Simulation summary

Q: What does r2SCAN+rVV10 give for monoclinic FeV5Te12 in P21/m?
A: The sizes of spin moments (with spin-orbit coupling, Fe) is 2.48 μB, the sizes of spin moments (with spin-orbit coupling, V) is 1.64 μB, the sizes of spin moments (with spin-orbit coupling, Te) is 0.13 μB and the net spin moment (with spin-orbit coupling) is 9.33 μB per formula unit.

Q: What does DFT (r2SCAN) give for a neutral vacant Si site (VSi) in orthorhombic cobalt disilicide in Cmce (8f site at (0, 0.16, 0.34), Si-rich conditions)?
A: The unrelaxed formation energy is 2.66 eV and the change of net moment is 0.0 μB.

Task: estimate the DFT (r2SCAN) result for cubic V6AuAs in Pm-3.
Answer: field gradient Vzz (V) 3.07 ×10²¹ V/m², field gradient's asymmetry (V) 0.58, quadrupole coupling size (V) 3.86 MHz, highest NQR line (V) 0.798 MHz, field gradient Vzz (As) 1.69 ×10²¹ V/m² and field gradient's asymmetry (As) 0.00

Q: What does DFT (r2SCAN) give for tetragonal Ti5CrGa2 in P-4m2?
A: The calculated band gap is 0.00 eV.

Task: estimate the DFT (r2SCAN) result for hexagonal calcium disilicide in P63mc.
Answer: volume 22.0 Å³ per atom
In experiments on CaSi2 (P-3m1), the volume is 22.25 Å³/atom (diffraction).

Task: estimate the TASK result for orthorhombic Mg2ZnCdPt2O8 in Imm2.
Answer: calculated smallest direct gap 1.794 eV

Task: estimate the r2SCAN+rVV10 result for rhombohedral Cs3NaCe3Te8 in R-3m.
Answer: quadrupole coupling size (Na) 0.434 MHz and highest NQR line (Na) 0.217 MHz

Task: estimate the r2SCAN+rVV10 result for rhombohedral Ba3CeCrS6 in R-3c.
Answer: electron mass (in the ab plane) 2.2 m_e and electron mass (along c) 2.3 m_e